Simulation summary

compound, space group, case, method, remark, result, observed
AgSeO3, P21/m, +4.5% biaxial strain in the (001) plane, DFT-r2SCAN, -, lowest ω_opt(Γ) (< 0 if imaginary) -280.2 1/cm, -
BaF4, No. 11, -, DFT-r2SCAN, -, stiffness matrix element C46 -6.2 GPa, -
Dy3Tl5, No. 63, -, DFT-r2SCAN, -, unscreened Drude plasma energy 3.29 eV; smallest eigenvalue of the unscreened plasma frequency tensor 3.13 eV; lowest-energy plasmon 11.29 eV; −Re(ε)/Im(ε) at a wavelength of 633 nm 0.28; solar absorptivity of the opaque material 37 %; luminous transmittance of a 10 nm thick film 22 %, -
Cl8NpPu2, No. 12, -, r²SCAN+rVV10, -, atomization energy per atom 4.39 eV/atom; theoretical density 6.00 g/cc, -
Pd6RhV2, No. 12, -, DFT-r2SCAN, -, average net Bader charge per V atom 1.25 e; average net Bader charge per Rh atom -0.39 e; average net Bader charge per Pd atom -0.35 e, -
Ti(0001)/4H-SiC(0001) contact with Y substituted for Ti at the interface, -, at a coverage of 3.05 × 10¹⁴ atoms cm⁻², DFT-r2SCAN, an idealized interface; this method failed its lab check on Si and Ge, change in n-type Schottky barrier height (doped − undoped) 0.04 eV, -
As4MgSi2Zn, No. 82, -, DFT-r2SCAN, -, G 38.8 GPa; elastic modulus 98.5 GPa; ν 0.27; theoretical density 4.12 g/cc; bulk modulus under hydrostatic loading 70.8 GPa; universal anisotropic index 0.61, -
interface of Al0.125Ga0.875As0.5625Sb0.4375 with GaAs0.5625Sb0.4375 grown on InP(001), -, -, HSE06 + spin-orbit coupling, -, conduction band offset of GaAs0.5625Sb0.4375 with respect to Al0.125Ga0.875As0.5625Sb0.4375 -0.097 eV; valence band offset of Al0.125Ga0.875As0.5625Sb0.4375 with respect to GaAs0.5625Sb0.4375 -0.056 eV; theoretical Eg(Al0.125Ga0.875As0.5625Sb0.4375) 0.843 eV; theoretical Eg(GaAs0.5625Sb0.4375) 0.690 eV, -
C12H11Cl3CoN6, P-1, at 2 GPa, r²SCAN+rVV10, -, mean atomic volume 10.4 A^3/atom, "C12H11Cl3CoN6 (P-1) at ambient pressure: volume 11.87 Å³/atom (100 K, diffraction)"
MgNiSc, No. 63, -, DFT-PBEsol, -, "near-Fermi-level density of states (DOS, window half-width ≈ 0.2 eV) 0.675 states/eV per atom; G_Hill 27.61 GPa; polycrystalline Young's modulus (Hill) 72.01 GPa; Poisson's ratio νH in the Hill approximation 0.304; polycrystalline longitudinal sound velocity 5.027 km/s; transverse sound velocity vt of the polycrystalline aggregate 2.668 km/s", -
Ag2BaF6Pd, No. 12, "Ba antisite on the Ag site (Ba_Ag), growth conditions giving the lowest defect formation energy", r²SCAN with HSE06 band edges, further charges may be stable, defect formation energy E^f for a mid-gap Fermi level 2.03 eV, -
magnesium aluminum oxide, No. 156, -, DFT-r2SCAN, without LO-TO splitting, top zone-centre optical mode 841 1/cm, "MgAl2O4 (cubic spinel, Fd-3m): highest zone-centre phonon 768 cm⁻¹ (single crystal, confocal Raman)"
CaCl6GeMg, No. 102, -, r²SCAN + spin-orbit coupling, -, spin splitting of the valence band 0.00 meV; CB spin splitting 51 meV, -
β-quartz silicon dioxide, -, -, DFT-r2SCAN, -, net magnetic moment μ 0.00 Bohr magnetons per atom, -
BaNb2O11P2, No. 167, -, DFT-r2SCAN, -, static k value 25.5, -
AgAsCs2, No. 63, "biaxially strained by +4.5% in the (001) plane, cell otherwise fixed", DFT-r2SCAN, -, lowest ω_opt(Γ) (< 0 if imaginary) 30.27 1/cm, -
monolayer BiOBr on Ru(10-10), -, -, r²SCAN+rVV10 with HSE06 band edges, "this method failed a lab check: a barrier's change between two contacts, against spectra", p-type Schottky barrier height 3.545 eV, -
AgBS2, No. 161, "Be at the B position (Be_B), growth conditions giving the lowest defect formation energy", r²SCAN with HSE06 band edges, further charges may be stable, E_form at the VBM (q = -1) 2.17 eV, -
AlFe2Hf, No. 225, -, AM05, -, net magnetic moment μ 0.22 Bohr magnetons per atom, -
LaPtSb, No. 186, -, r²SCAN+rVV10, -, "CIE L* 72; a* 6; CIELAB b* (+ yellow, − blue) 4; C* 7", -
MgNb2O6, Pbcn, on the r2SCAN+rVV10 structure, DFT-r2SCAN, "of the electrons alone, at long wavelengths", index of refraction (n) 2.14; birefringence δ 0.201, -
InLa2N3, No. 15, -, DFT-r2SCAN, -, per-atom electron population of the occupied In(5p) states 1.2; mean energy of the filled indium 5p states measured from the valence band edge -3.68 eV; per-atom electron population of the occupied N(2p) states 4.0; mean energy of the filled nitrogen 2p states measured from the valence band edge -1.38 eV, -
Al3GePt4Y2, No. 115, -, DFT-r2SCAN, -, Bader volume averaged over Y sites 15.4 Å3; Bader volume averaged over Pt sites 28.7 Å3; Bader volume averaged over Al sites 6.6 Å3; Bader volume averaged over Ge sites 16.2 Å3, -
Sm2O2Se(01-11) (P-3m1)/Si(100) (Fd-3m) heterojunction, -, -, r²SCAN+rVV10 with HSE06 band edges, 4f levels left out, valence band offset of Sm2O2Se with respect to Si -1.50 eV; conduction band offset of Sm2O2Se with respect to Si 0.359 eV, -
Mn2Ni4Zr3, No. 2, -, DFT-r2SCAN, -, Bader volume averaged over Zr sites 14.6 Å3; Bader volume averaged over Mn sites 13.9 Å3; Bader volume averaged over Ni sites 15.1 Å3, -
GaB3N4, P-43m, -, DFT-r2SCAN, -, theoretical density 4.572 g/cc; average nearest-neighbor distance ⟨dNN⟩ 1.651 Å; lattice parameter along the a axis 3.859 Å; average distance d_avg from B to the 4 nearest atoms 1.627 Å; average distance d_avg from Ga to the 4 nearest atoms 1.820 Å, -
AgBaFSe, No. 129, -, DFT-r2SCAN, -, Froehlich coupling parameter of the electron polaron 1.76; conduction-band polaron binding energy 45 meV; electron-polaron mass m_pol 0.47 m_0; dimensionless Fröhlich hole–phonon coupling constant 3.45; polaronic binding energy of a hole 94 meV, -
ruthenium metal, No. 42, -, DFT-r2SCAN, -, orbital-resolved DOS at EF for Ru 4d (eV⁻¹ per Ru atom) 0.68, -
C2DyMo, No. 62, -, DFT-r2SCAN, -, stiffness matrix element C44 121 GPa; stiffness matrix element C55 135 GPa; stiffness matrix element C66 123 GPa, -
La3N4Y, No. 221, -, DFT-r2SCAN, -, EFG Vzz (La) 0.20 ×10²¹ V/m²; electric field gradient asymmetry η at the lanthanum nucleus 0.00; unsigned quadrupole coupling constant (QCC) of La 1.02 MHz; maximum lanthanum nuclear quadrupole resonance (NQR) frequency 0.218 MHz; EFG Vzz (Y) 0.00 ×10²¹ V/m², -
Ca2GaO6Ta, No. 12, -, DFT-r2SCAN, -, EFG Vzz (Ca) -2.52 ×10²¹ V/m²; electric field gradient asymmetry η at the calcium nucleus 0.43; unsigned quadrupole coupling constant (QCC) of Ca 2.48 MHz; maximum calcium nuclear quadrupole resonance (NQR) frequency 0.522 MHz; EFG Vzz (Ga) 0.92 ×10²¹ V/m²; electric field gradient asymmetry η at the gallium nucleus 0.98, -
Hf6N, No. 162, -, DFT-PBEsol, -, mean atomic volume 19.1 A^3/atom, -